Computed values

We ran r2SCAN+rVV10 with HSE06 band edges on interstitial H in AgCd2AlTe4 (No. 121) (at the allowed chemical potentials that minimize its formation energy) and found that its formation energy in the +1 charge state with the Fermi level at the valence band maximum is 0.95 eV and its formation energy in the -1 charge state with the Fermi level at the valence band maximum is 2.81 eV. When the (001) surface of Nb3Mo7 (No. 12) is calculated with r2SCAN+rVV10, the surface energy per unit area is 3.5 J/m2. We ran r2SCAN on MgZrNi2 (No. 123) and found that its unscreened Drude ħω_p is 5.51 eV, its minimum unscreened plasma energy over polarizations is 5.42 eV, its energy of the lowest plasmon mode is 13.66 eV, its solar absorptance of an opaque sample is 42 %, its daylight transmittance of a 10 nm film is 33 % and its width of the energy range where the principal components of Re ε differ in sign is 0.00 eV. We ran r2SCAN on Pr5Ga3 (No. 140) and found that its average QTAIM atomic volume of Pr is 25.9 Å3 and its average QTAIM atomic volume of Ga is 32.8 Å3. We ran r2SCAN on a neutral Sn vacancy in Lu2Sn2O7 (Fd-3m) (Sn-rich) and found that its ΔE_f without atomic relaxation is 12.48 eV and its total magnetic moment change ΔM is 2 Bohr magnetons. We ran r2SCAN+U+rVV10 on TlMnSn2Cl8 (No. 2) and found that its cell volume per atom is 27 A^3/atom. We ran r2SCAN on 10H-SiC (No. 156) and found that its energy above the convex hull is 0.0 meV atom⁻¹, its cohesive energy of the solid is 6.44 eV/atom and its mass density is 3.22 g/cc. When SiC (phase not stated) is measured, the density is 3.2 g/cm³ (fiber). When SiC (β (cubic), F-43m) is measured, the cohesive energy is 6.34 eV per atom. We ran r2SCAN on double perovskite Sr2MgMoO6 (No. 14) and found that its cell volume per atom is 12 A^3/atom. Experimentally, Sr2MgMoO6 (P-1) has a volume of 12.29 Å³/atom (diffraction). When ScNiCuZn (No. 216) is calculated with r2SCAN, the elastic modulus c11 is 157 GPa, the elastic modulus c12 is 108 GPa and the elastic modulus c44 is 62.5 GPa. We ran r2SCAN on Mg2V2O7 (No. 2) (300 K) and found that its third-order anharmonic force in classically sampled thermal configurations as a percent of the harmonic force is 15, its four-phonon percentage of the total scattering rate of heat-carrying phonons is 16 and its percentage of lattice thermal conductivity from wave-like tunnelling is 30. When the neutral Ag vacancy in Y3Ag2Si4 (No. 12) (periodic cell with 27 atoms) is calculated with PBEsol, the electronic density of states near the Fermi level (within about 0.4 eV) is 0.400 states/eV per atom. When Ba3LaMo3O12 (R3c) is calculated with r2SCAN+U, the elastic shear modulus is 9 GPa and the E is 26 GPa. When LiSnI3 (No. 36) is calculated with r2SCAN+rVV10 (remark: elastically unstable), the elastic modulus c11 is 24.4 GPa, the elastic modulus c12 is 9.5 GPa, the elastic modulus c13 is 11.8 GPa, the elastic modulus c22 is 18.6 GPa, the elastic modulus c23 is 10.2 GPa and the elastic modulus c33 is 23.5 GPa. When holes in HgCrO4 (No. 63) is calculated with HSE06+SOC, the maximum PF/τ at room temperature is 12 ×10¹⁰ W/(m K² s), the maximum PF/τ at 600 K is 30 ×10¹⁰ W/(m K² s) and the maximum PF/τ at 900 K is 43 ×10¹⁰ W/(m K² s). When Ba2Pt3 (No. 64) is calculated with r2SCAN, the real part of the relative permittivity at 633 nm is 5.8 and the ε″(633 nm) is 13. When Ga4Al3P6As (No. 160) (under biaxial strain of +1% in the (10-10) plane) is calculated with PBEsol, the hole conductivity effective mass (directional harmonic mean) is 0.317 m₀, the ΔE vs. the undeformed cell is 2.053 meV atom⁻¹ and the mean in-plane normal stress in the tension-positive convention is 1.664 GPa.